Computed values

## hexagonal diamond Si, (0001) biaxial strain, ε = +3%
DFT-PBEsol results
elastic constant C33: 192.8 GPa
elastic constant C44: 47.00 GPa
energy relative to the unstrained cell: 24.06 meV/atom
mean in-plane stress, positive in tension: 6.123 GPa
Poisson's ratio (Hill average): 0.191
longitudinal speed of sound in a polycrystal: 8.305 km/s
observed: unstrained Si (Fd-3m): Poisson's ratio 0.28 (298 K), longitudinal speed of sound 9101 m/s, or 9.101 km/s

## wurtzite BeO
DFT-PBE results
elastic constant C33: 461.9 GPa
elastic constant C44: 136.9 GPa
observed: C33 491.6 GPa (wurtzite, single crystal, 298 K, adiabatic), C44 153 GPa (bromellite, 298 K)

## Al3PN2 in P3m1, No. 156
DFT-PBEsol results
elastic constant C33: 307.8 GPa
elastic constant C44: 46.66 GPa
Poisson's ratio (Hill average): 0.313
Vickers hardness (empirical estimate): 8.280 GPa
longitudinal speed of sound in a polycrystal: 8.284 km/s
transverse speed of sound in a polycrystal: 4.319 km/s

## wakefieldite (YVO4)
DFT-PBEsol results
elastic constant C33: 316.1 GPa
elastic constant C44: 45.87 GPa
Poisson's ratio (Hill average): 0.337
longitudinal speed of sound in a polycrystal: 6.926 km/s
transverse speed of sound in a polycrystal: 3.438 km/s
elastic Debye temperature: 486.6 K
observed: C33 313.7 GPa (zircon, 300 K, ultrasonic), C44 48.2 GPa (zircon, 300 K, ultrasonic); YVO4 (I41/amd): Poisson's ratio 0.33 (single crystal, Nd-doped)

## ScAlN2 in P3m1, No. 156
DFT-PBEsol results
elastic constant C33: 172.9 GPa
elastic constant C44: 74.18 GPa
Poisson's ratio (Hill average): 0.330
longitudinal speed of sound in a polycrystal: 8.504 km/s
transverse speed of sound in a polycrystal: 4.288 km/s
elastic Debye temperature: 621.4 K

## ScInN2 in P-4m2, No. 115, (001) biaxial strain, ε = -2%
DFT-PBEsol results
elastic constant C33: 196.1 GPa
elastic constant C44: 56.77 GPa
energy relative to the unstrained cell: 5.253 meV/atom
mean in-plane stress, positive in tension: -2.826 GPa
Poisson's ratio (Hill average): 0.376
longitudinal speed of sound in a polycrystal: 6.169 km/s

## SrCd2Si2 in I4/mmm, No. 139
DFT-PBEsol results
elastic constant C33: 92.07 GPa
elastic constant C44: 33.27 GPa
Poisson's ratio (Hill average): 0.300
longitudinal speed of sound in a polycrystal: 4.211 km/s
transverse speed of sound in a polycrystal: 2.250 km/s
elastic Debye temperature: 267.3 K

## Ge3C in P-4m2, No. 115
GFN1-xTB (tight binding) results
elastic constant C33: 152.2 GPa
elastic constant C44: 50.01 GPa
Poisson's ratio (Hill average): 0.290
Vickers hardness (empirical estimate): 7.056 GPa
longitudinal speed of sound in a polycrystal: 5.499 km/s
transverse speed of sound in a polycrystal: 2.991 km/s